NiCu5Al4 (P3m1), Sn substituting for Al (site 1 of 4), 25% Sn
functional: HSE12s
spin polarization around the Fermi energy: -6.08 %

NbCrPt6 (P-6m2)
functional: DFT-r2SCAN
spin polarization around the Fermi energy: 40.36 %
Voigt–Reuss–Hill shear modulus: 84.36 GPa
Young's modulus E in the Hill approximation: 227.6 GPa
C11: 391.6 GPa
C12: 185.6 GPa
C13: 183.0 GPa

NiIr3 (Pm-3m, #221)
functional: DFT-HSE06
spin polarization around the Fermi energy: -29.98 %
highest spin moment of any atom: 1.169 μ_B

Nd2Co2Al (Immm, #71), external pressure of 5 GPa
functional: DFT-PBEsol
spin polarization around the Fermi energy: 75.88 %
highest spin moment of any atom: 2.984 μ_B

Y2Ru2O7 (Fd-3m), -1% biaxial strain in the (001) plane
functional: DFT-r2SCAN
spin polarization around the Fermi energy: -93.93 %
highest spin moment of any atom: 1.601 μ_B
strain energy per atom: 2.913 meV atom⁻¹
mean in-plane stress σ∥ (positive = tensile): -3.628 GPa
experimental value: unstrained Y2Ru2O7 (cubic pyrochlore, Fd-3m): ordered moment = 1.36 μB (for Ru, neutron powder diffraction)

(100) Fe2Pd8Sb surface (C2/m, #12), slab thickness = 6.7 Å
functional: DFT-r2SCAN
remark: doubtful
spin polarization around the Fermi energy: -45.81 %

CaNb3O6 (Immm, #71), substitutional vanadium impurity at the Nb site (6-fold site), 1 in every 12 substituted
functional: r²SCAN+D3(BJ)-ATM
spin polarization around the Fermi energy: 37.98 %
net magnetic moment of the simulation cell (spin only): 3.917 μ_B
highest spin moment of any atom: 1.901 μ_B

LaCuSb2O7Cl (P4/mmm, #123)
functional: DFT-r2SCAN
spin polarization around the Fermi energy: -60.10 %
highest spin moment of any atom: 0.696 μ_B